Computed values

r2SCAN with HSE06 band edges run on Ba1 F6 Sr2 [I4/mmm, No. 139], vacant Ba site, at the allowed chemical potentials that minimize its formation energy (remark: further charges may be stable) finished: E_f(q = -1, E_F = E_VBM) = 4.43 eV, E_f(q = -2, E_F = E_VBM) = 7.63 eV
r2SCAN+U run on Ca1 Co1 Na2 O4 [I-4, No. 82] finished: EFG tensor eigenvalue V_zz for Ca = 1.09 ×10²¹ V/m², electric field gradient asymmetry η at the calcium nucleus = 0.01, size of the Ca NMR quadrupolar coupling C_Q = 1.08 MHz, highest pure quadrupole resonance frequency of calcium = 0.231 MHz, EFG tensor eigenvalue V_zz for Co = -5.16 ×10²¹ V/m², electric field gradient asymmetry η at the cobalt nucleus = 0.00
HSE run on Br1 H3 O1, 2D sheet (remark: doubtful) finished: electron affinity (EA) = 2.1 eV
r²SCAN run on MgY on AlGaN2(10-10) finished: specific interfacial energy = -0.84 J m⁻²
r²SCAN run on Sc4Ir2Si [R-3m] finished: real relative permittivity (n² − k²) at 633 nm = 3.9, imaginary permittivity ε″ at 633 nm = 16
HSE run on triclinic CoV2O6 finished: max abs(m) in Co atomic spheres = 2.60 μB; vs experiment: CoV2O6 (C2/m): ordered moment 4.77 μB (for Co, 4 K, neutron powder diffraction)
r²SCAN run on Al2 Ca4 Mg1 [R-3m, No. 166] finished: mean Bader effective charge Q_B of Ca = 1.25 e, mean Bader effective charge Q_B of Mg = 0.34 e, mean Bader effective charge Q_B of Al = -2.66 e
r2SCAN+rVV10 run on Rb2Zn2SnTe4 [C2/m] finished: E_form = -0.7 eV atom⁻¹
GW (G₀W₀@r2SCAN) run on Ag1 B4 F1 O6 [C2, No. 5] finished: theoretical minimum direct band gap = 7.00 eV, quasi-particle pole strength at the valence band top = 0.81, quasiparticle weight at the conduction band minimum = 0.87, bandgap calculated with spin–orbit coupling (SOC) = 6.86 eV, theoretical minimum direct band gap with spin-orbit coupling = 6.89 eV
HSE run on Li1 Nb1 Os1 Sn1 [F-43m, No. 216] finished: theoretical VBM–CBM gap = 0.9 eV
r²SCAN run on B20 FeGe finished: avg. on-site spring constant k of Fe = 131 N/m, avg. on-site spring constant k of Ge = 139 N/m
r²SCAN run on Au1 Ba1 Ca1 Sr2 [P4/mmm, No. 123] finished: plasma energy = 2.59 eV, r.m.s. Fermi speed = 3.74 ×10⁵ m/s, ρλ = 31.1 ×10⁻¹⁶ Ω m², minimum plasma energy ħω_p = 2.52 eV, maximum Drude plasma frequency = 2.73 eV, ρλ along the most favorable axis = 29.7 ×10⁻¹⁶ Ω m²
GGA-PBEsol run on MoNi2Si2 [P4/mbm] finished: E_form = -0.5 eV atom⁻¹
GGA-PBEsol run on La1 Mg2 Pt2 [P4/mmm, No. 123], neutral Pt on the La site, 30-atom host supercell finished: density of states within about 0.4 eV of the Fermi energy = 0.463 states/eV per atom
r2SCAN+rVV10 run on Cl4 Mn1 Na1 [C2/c, No. 15] finished: modulus of rigidity = 10 GPa, modulus of elasticity = 25 GPa
r²SCAN run on Al3 Fe1 Mn2 [P4/mmm, No. 123], (001) surface plane finished: E_surf = 2.2 J m⁻²
r²SCAN run on Ge5 Ti6 [Ibam, No. 72] finished: volume = 16 Å³ per atom; vs experiment: volume 16.00 Å³/atom (diffraction)
PET-OMat-S (machine-learned potential) run on Ge2 Ni2 Sr1 [I4/mmm, No. 139] finished: volume = 18 Å³ per atom
DD-RSH-CAM with spin-orbit coupling run on Na2 O4 Os1 [P-62m, No. 189] finished: theoretical VBM–CBM gap = 2.9 eV
r²SCAN run on RbAgTcF6 [P-31c] finished: hull distance = 42 meV atom⁻¹, cohesive energy of the solid = 4.04 eV atom⁻¹, theoretical density = 4.77 g/cc
r2SCAN+rVV10 and r2SCAN run on S1 Se1 Si1 [Ima2, No. 46] finished: phonon frequency ω of the mode with the highest Raman intensity = 320 1/cm, % of total integrated Raman intensity in the dominant peak = 50, scattering efficiency of the strongest Raman line = 1000 ×10⁻⁹ per cm per sr, spectrally integrated Raman efficiency (all bands) = 2000 ×10⁻⁹ per cm per sr, mean optical dielectric constant = 4.28
r2SCAN+U run on Bi1 Cr2 Mn1 O8 [Cmmm, No. 65] finished: modulus of rigidity = 101 GPa, modulus of elasticity = 260 GPa, lateral contraction ratio ν = 0.29, theoretical density = 6.52 g/cc, bulk modulus under hydrostatic loading = 208 GPa, A^U = 2.1
r2SCAN+rVV10 run on Cs2 K1 Pa1 S4 [P2/m, No. 10] finished: E_form = -1.7 eV atom⁻¹
r2SCAN+rVV10 with HSE06 band edges run on Na2HgO2(001) [I4/mmm] covered by InGaP2(100) [P-4m2] [zincblende (110)], coincidence cell 2 finished: E_v(film) - E_v(substrate) = 1.53 eV, E_c(film) - E_c(substrate) = 0.515 eV
r²SCAN run on La4Fe [Fdd2] finished: theoretical density = 5.88 g/cc
r²SCAN run on Al1 Ni1 Ta1 [Amm2, No. 38] finished: Bader volume averaged over Ta sites = 16.5 Å^3, Bader volume averaged over Ni sites = 16.4 Å^3, Bader volume averaged over Al sites = 8.8 Å^3
r²SCAN run on Y3Cu2Ga7 [R-3m] finished: absorption cross section per unit volume of a small sphere in water from 400 to 700 nm = 9.3 μm²/μm³, absorption cross section per unit volume of a small sphere in water from 700 to 1350 nm = 3.7 μm²/μm³
r2SCAN+U run on Ca3 Fe2 Mn6 O24 Sr5 [Pm, No. 6] finished: g(E_F) = 0.063 per eV per atom
r²SCAN run on Au1 Cu1 Ti1 Zr1 [P4mm, No. 99] finished: volume = 17 Å³ per atom
r²SCAN run on Hf1 Mg1 O6 Sc2 [R3, No. 146] finished: theoretical minimum direct band gap = 5.17 eV, bandgap calculated with spin–orbit coupling (SOC) = 5.09 eV
r²SCAN run on Ba2 In1 Mg4 Sn3 [P-4m2, No. 115] finished: Bader volume averaged over Ba sites = 30.2 Å^3, Bader volume averaged over Mg sites = 8.8 Å^3, Bader volume averaged over In sites = 40.5 Å^3, Bader volume averaged over Sn sites = 52.1 Å^3
r²SCAN run on Al1 Ga1 Mn1 [P42/mmc, No. 131] finished: modulus of rigidity = 68.7 GPa, modulus of elasticity = 165 GPa, lateral contraction ratio ν = 0.20, theoretical density = 5.15 g/cc, bulk modulus under hydrostatic loading = 88.6 GPa, A^U = 1.5